Simulation summary

compound, symmetry, case, expt., theory, remark, result
stannite silver zinc tin sulfide, -, +1.5% biaxial strain parallel to (001), -, HSE06 hybrid DFT, -, calculated minimum vertical band gap 1.349 eV; strain energy per atom 1.970 meV per atom; mean in-plane stress σ∥ (positive = tensile) 0.894 GPa
Ca2SSe3TeZn3, "Cm, #8", -, -, HSE06 hybrid DFT, -, calculated minimum vertical band gap 2.066 eV
BeGeN2, "I-42d, #122", -, "BeGeN2 (Pmc21): band gap 4.9 eV (powder, diffuse reflectance)", DSH, -, calculated minimum vertical band gap 5.114 eV
Cl3IO8Rb4, "Imm2, #44", +2% uniaxial strain parallel to [010], -, HLE16, -, calculated minimum vertical band gap 2.155 eV
MgO2Zn, "R3m, #160", 4 GPa, "MgO2Zn (alloy, P63mc): band gap 4.5 eV (film)", AM05, -, calculated minimum vertical band gap 1.771 eV
CaMg5P4, "P-3m1, #164", -, -, DFT-LDA, -, calculated minimum vertical band gap 1.861 eV
Al4AsGaP4, "R3m, #160", +3.6% shear deformation between [0001] and [11-20], -, HSE06 hybrid DFT, -, calculated minimum vertical band gap 2.689 eV; directionally averaged hole effective mass (harmonic mean) 0.337 m_0; optical transition energy (median) 5.589 eV
CuNbO3, "C2/m, #12", -, "smallest direct gap 2.09 eV (powder, diffuse reflectance)", HSE06 hybrid DFT, -, calculated minimum vertical band gap 2.251 eV
P3SbSi2Zn2, "C2, #5", -, -, r2SCAN meta-GGA, -, calculated minimum vertical band gap 1.172 eV
scandium arsenate (ScAsO4), "Cmmm, #65", -, -, HSEsol, -, calculated minimum vertical band gap 2.544 eV
BaBiCu, "P-6m2, #187", -, -, HISS, doubtful, calculated minimum vertical band gap 0.988 eV
NaSbSe2, "R-3m, #166", +0.75% biaxial strain parallel to (11-20), "unstrained NaSbSe2 (Fm-3m): band gap 1.3 eV (298 K, approximate)", DFT (PBEsol), -, calculated minimum vertical band gap 0.908 eV
Al2Cd3Te6, "R3, #146", -, -, HISS, -, calculated minimum vertical band gap 2.480 eV
Al3InP3Sb, "R3m, #160", -, -, HSE06 hybrid DFT, -, calculated minimum vertical band gap 1.330 eV; directionally averaged hole effective mass (harmonic mean) 0.273 m_0
weberite-type La3O7Ta, "Cmcm, #63", -0.5% uniaxial strain parallel to [100], "unstrained La3O7Ta (orthorhombic weberite, Cmcm): band gap 4.6 eV", GW (G0W0 from r2SCAN), -, calculated minimum vertical band gap 5.409 eV
BaLaNaS3, "Cmcm, #63", -, -, HSE06 hybrid DFT, -, calculated minimum vertical band gap 3.164 eV